At the r2SCAN level, Sc2IrPdGa4 (Amm2) shows a width of the hyperbolic region of 0.00 eV and a mean imaginary part of the interband dielectric function from 800 to 2500 nm of 28.
According to r²SCAN+D3(BJ), a neutral bromine-on-lithium antisite (BrLi) in Li₂PdBr₆ (P-31m, No. 162) (pure-element reservoirs, 27-atom supercell) (remark: doubtful) has a ΔEf of 5.64 eV.
At the r2SCAN level, a neutral Sc-on-Ba antisite (site 2 of 2) in Ba3ScBi2O9 (P-3m1) (30-atom cell) shows an electronic DOS in a window of about ±0.4 eV centered on the Fermi energy of 0.055 states/eV per atom.
At the r²SCAN+U level, Fe₆V₁₂O₃₅ (P1, No. 1) shows a theoretical smallest direct gap of 0.69 eV.
According to r²SCAN+rVV10, C7H6S5 (P-1) has a K0 of 11 GPa.
At the r2SCAN level, yttrium borate (Cmcm, No. 63) shows an ε(0) of 11.5.
At the r²SCAN+rVV10 with HSE06 band edges level, nitrogen replacing selenium (NSe) in Ba₆Te₃SeS₂ (C2/m, No. 12) shows a no-phonon line energy for hole trapping by the defect in charge state -1 of 1.31 eV, a Franck–Condon shift for hole capture at charge -1 of 0.58 eV, an average vibrational quantum for hole capture by a center of charge -1 of 15 meV, a lower limit of the Huang-Rhys parameter for hole capture at q = -1 of 39.2, a classical barrier height Eb for nonradiative h⁺ capture at q = -1 of 0.23 eV and an emission peak energy for radiative hole capture in charge state -1 of 0.73 eV.
At the r²SCAN with HSE06 band edges level, O on N's site in Ca(SCN)2 (C2/c) (in equilibrium with the phases into which the crystal would decompose) shows a formation energy ΔEf with the Fermi level at the center of the bandgap of 1.52 eV.
At the PBEsol level, Ag₄Cl₃Br (I-42m, No. 121) (+0.75% [001] uniaxial strain) shows a lowest zone-centre optic mode frequency (negative when imaginary) of 16.01 cm^-1.
At the SevenNet-l3i5 (machine-learned potential) level, N substituting for O (next to 4 Cu) in Ag2Cu2O3 (Fddd) (1 in 12) shows a ΔE_sub of 3.05 eV.
According to r2SCAN, VPd₇ (I4/mmm, No. 139) has a normalized volume derivative of the magnetic moment, (V/M)(dM/dV) of 2.44 and an inverse volume compressibility of 182 GPa.
At the r²SCAN+rVV10 level, the Sr_Te + Te_Sr antisite pair in rock-salt strontium telluride (charge: 0) (remark: ends as another defect, in which an exchanged atom lies far from the site that it was given) shows a formation energy of a close antisite pair of 10.28 eV.
According to r2SCAN, the (0001) surface of Hf2InB (P63/mmc) has a surface energy of 1.60 J/m^2.
According to r2SCAN, Zn₃CdSe₄ (P-43m, No. 215) has an atomic volume of 24.2 Å3/atom.
According to r²SCAN+rVV10, Rb₂EuMgBi₂ (P-4m2, No. 115) has a heat of formation of -0.72 eV/atom.
At the r2SCAN level, scheelite-type NaIO4 (I41/a) shows an ε∞ of 2.98, an ionic permittivity of 5.14, an index of refraction (n) of 1.73, a linear birefringence of 0.048, an electronic zero-frequency reflectivity R(0) of 0.071 and an αe of 7.95 Å³ per formula unit. In experiments on it, the refractive index is 1.705 (powder, at 589 nm, in the basal plane, grain immersion in white light).
According to r²SCAN with HSE06 band edges, aluminum replacing germanium (AlGe) in Sr₇GeN₆ (Pbcn, No. 60) (reservoirs: phases into which the host would decompose) has a formation energy in the 0 charge state with the Fermi level at the valence band maximum of 1.40 eV and a formation energy in the -1 charge state with the Fermi level at the valence band maximum of 2.01 eV.
According to r²SCAN+U, Sr₃Ni₂O₅ (Immm, No. 71) (for T = 300 K) has a frequency at 50% cumulative lattice thermal conductivity of 79 cm^-1 and a frequency at 90% cumulative lattice thermal conductivity of 227 cm^-1.
At the r²SCAN+rVV10 level, BaGeP (Pmma, No. 51) shows a Ge quadrupolar coupling constant CQ (absolute value) of 73.7 MHz, a position of the highest-frequency peak in the germanium NQR spectrum of 12.2 MHz, a principal component of the electric field gradient at the phosphorus site of 5.02 ×10²¹ V/m² and an EFG asymmetry parameter η at the P site of 0.80.
According to PBE0, orthorhombic lanthanum ferrite (Pnma, No. 62) (geometry optimized at the r²SCAN+U level) has a theoretical band gap of 4.41 eV.
At the HSE06 with spin–orbit coupling level, Ge/Hg0.0625Zn0.75Mg0.1875Se on Ge(110) shows a valence band discontinuity ΔEv (positive if higher in Ge) of 1.517 eV, a theoretical band gap of Ge of 0.716 eV and a theoretical band gap of Hg₀.₀₆₂₅Zn₀.₇₅Mg₀.₁₈₇₅Se of 2.239 eV.
At the r2SCAN level, the (211) face of copper (Im-3m, No. 229) shows a surface energy of 1.70 J/m^2. In experiments on Cu (Fm-3m), the mean surface energy is 1.75 J/m² (in ultra high vacuum or helium).
At the r2SCAN level, CuPd₂PtO₆ (Cmmm, No. 65) shows a stiffness matrix element C44 of 8.6 GPa, a stiffness matrix element C55 of 62.7 GPa and a stiffness matrix element C66 of 114 GPa.
According to r2SCAN, MnPdPt (Pm, No. 6) has a rigidity modulus of 71 GPa and a modulus of elasticity of 188 GPa.
At the r2SCAN level, Zn₂GeSiP₄ (I-4, No. 82) shows a stiffness matrix element C16 of 0.6 GPa.
According to r²SCAN+U, BaAcCrO₄ (I4mm, No. 107) has an atomic volume of 14.7 Å3/atom.
According to r²SCAN+rVV10, Ag(111) on Mo₂C(111) has a work of interfacial separation per unit area of 2.37 J/m^2, a work of adhesion (limited to the metal's work of cohesion) of 2.37 J/m^2, a contact angle of 24 deg and an interface spacing of 1.68 Å.
According to r²SCAN+rVV10 with HSE06 band edges, hydrogen at an interstitial site (Hᵢ) in BiInS₃ (P2₁/m, No. 11) has a (+1/-1) charge transition level above the VBM of 1.70 eV and a (+1/-1) charge transition level below the CBM of 0.27 eV.
At the r2SCAN level, Ti₅Si (P-62m, No. 189) shows a plasma frequency ωp of 2.69 eV, a √⟨v_F²⟩ of 2.10 ×10⁵ m/s, a λ × ρ0 of 15.5 ×10⁻¹⁶ Ω m², a minimum unscreened plasma frequency of 2.40 eV, a maximum plasma energy ħω_p of 3.19 eV and an electrical resistivity times electron mean free path (ρ·λ) for transport along the best axis of 10.9 ×10⁻¹⁶ Ω m².
At the HSE06 level, Ba₂HfS₂Se₂ (I4/mmm, No. 139) (+1.2% (001) biaxial strain) shows a lowest zone-centre optic mode frequency (negative when imaginary) of 54.40 cm^-1.
At the r2SCAN level, BaCaPd₂ (Amm2, No. 38) shows a width of the hyperbolic region of 0.00 eV and a mean imaginary part of the interband dielectric function from 800 to 2500 nm of 29.
At the r2SCAN level, Na2SeF6 (P-31m) shows a heat of formation of -2.30 eV/atom.